DFT results

Task: estimate the HSE06 result for Ga3InP2As2 in P3m1 (external pressure of 2 GPa).
Answer: calculated lowest direct bandgap 1.441 eV

Q: What does HSE06 give for the (110) facet of ZrTiCrN3 in I4mm (film thickness 6.5 Å)?
A: The magnetization M is 0.51 μ_B/atom.

Task: estimate the r²SCAN+U result for Co2Ca3Si4O14 in Cm.
Answer: effective mass of holes at 4° to the ab-plane normal 2.6 m₀, mh at 4° to [100] 7.6 m₀ and b-axis hole effective mass 41 m₀

Task: estimate the HSE06 result for Zn2CaP2 in P-3m1.
Answer: electronic dielectric constant 8.97, refractive index 3.00, Δn 0.038, optical reflectivity at photon energies below Eg 0.249 and αe 16.5 Å³ per formula unit

Task: estimate the PBEsol result for SnFe7 in I4/mmm.
Answer: DOS near EF (about ±0.2 eV) 0.846 states/eV per atom, spin polarization near the Fermi level -10.93 %, largest local spin magnetic moment μ_spin 2.442 μB, MAE per atom (> 0 for easy axis) 0.050 meV/atom, magneto-crystalline anisotropy energy (MAE) per volume (positive values favour an easy axis) 0.669 MJ/m³ and orbital part of the moment on the most strongly magnetic element 0.057 μB

Q: What does r2SCAN give for NbSi in P212121?
A: The density of states at the Fermi level is 0.36 per eV per atom.

Q: What does r²SCAN+rVV10 give for CaSr2BaTe4 in P2/m?
A: The energy above hull (E_hull) is 29 meV/atom, the cohesive energy is 4.29 eV/atom, the calculated density is 4.79 g/cc and the formation energy per atom including spin-orbit coupling is -1.993 eV/atom.

Task: estimate the r²SCAN+rVV10 with HSE06 band edges result for a film of tetragonal K2MgH4(001) on cubic calcium telluride (100).
Answer: valence-band offset (K2MgH4 minus CaTe) -0.801 eV and conduction-band offset (K2MgH4 minus CaTe) 1.78 eV

Q: What does r2SCAN give for Ta3V2Mo3 in Immm?
A: The bulk elastic modulus is 224 GPa.

Task: estimate the HSE06 result for Sn2CuAu7Ag in Cm (-2.25% strain along [100], no Poisson relaxation).
Answer: calculated VBM–CBM gap 0.00 eV

Q: What does r2SCAN give for 99Ru Mössbauer spectroscopy of ZnRu4Sc5 in P4/mmm?
A: The mean isomer shift δ with respect to metallic ruthenium is -0.10 mm/s.

Q: What does r²SCAN+rVV10 give for C18H18O4 in P-1?
A: The energy separation between the two highest valence bands is 0.01 eV.

Q: What does r2SCAN give for Rh6Cr5As in Immm?
A: The Fermi-level DOS projected onto Cr 3d orbitals (per eV per Cr atom) is 0.66, the Fermi-level DOS projected onto Rh 4d orbitals (per eV per Rh atom) is 0.47, the Fermi-level DOS projected onto As 4s orbitals (per eV per As atom) is 0.028 and the Fermi-level DOS projected onto As 4p orbitals (per eV per As atom) is 0.17.

Task: estimate the r²SCAN+rVV10 result for NbRbSe3 in Cmc21.
Answer: calculated VBM–CBM gap 0.00 eV

Q: What does r2SCAN give for AuNi3Ca2Ge4 in P-4m2?
A: The electric field gradient (EFG) Vzz at calcium nuclei is 0.72 ×10²¹ V/m², the EFG asymmetry parameter η at the Ca site is 0.33, the Ca quadrupolar coupling magnitude is 0.705 MHz and the highest Ca NQR frequency is 0.150 MHz.

Task: estimate the r2SCAN result for Mo3IrPt2 in P4/mmm.
Answer: ρ × λ parallel to the c axis 20.00 10⁻¹⁶ Ω m²

Q: What does r²SCAN+U give for V2Cr3Mn3O16 in P1?
A: The single-crystal elastic constant C24 is -1.1 GPa, the single-crystal elastic constant C25 is 0.2 GPa, the single-crystal elastic constant C26 is 3.3 GPa, the single-crystal elastic constant C34 is -1.4 GPa, the single-crystal elastic constant C35 is -3.1 GPa and the single-crystal elastic constant C36 is 1.6 GPa.

Q: What does r²SCAN with HSE06 band edges give for Ta on Si's site in Sr3Ta6Si4O26 in P-62m (remark: further charges may be stable)?
A: The (+/0) level relative to the valence band maximum is 4.50 eV.

Task: estimate the isotropic Eliashberg theory in r²SCAN result for RuTc3ZrSc in P63mc (spin-orbit: if heavy).
Answer: Tc (iso. Eliashberg, r2SCAN, incl. any SOC correction) 3.1 K

As measured, MgSb2O6 (P42/mnm) has a formation enthalpy of -1733 kJ/mol (at 298 K, from the Gibbs energy and entropy).
Task: estimate the r2SCAN result for magnesium antimonate in C2/m.
Answer: formation energy -1.74 eV/atom

Task: estimate the r²SCAN+rVV10 result for C3H5CuIN3S in P21/c.
Answer: mh at 5° to [100] 13 m₀ and effective mass of holes at 5° to the ab-plane normal 43 m₀

Task: estimate the r2SCAN result for the SiGe(110)/Zr2Pd interface.
Answer: interfacial energy γ -0.14 J/m^2

Experimentally, Ar (fcc, Fm-3m) at ambient pressure has a band gap of 14.19 eV.
Task: estimate the r²SCAN+D3(BJ) result for Ar in Pm-3n (at 1.5 GPa).
Answer: calculated VBM–CBM gap 9.45 eV

Q: What does TM give for ZrAuSn2 in P4/mmm (on the lattice of ZrAuGe2)?
A: The DOS near EF (about ±0.2 eV) is 0.478 states/eV per atom.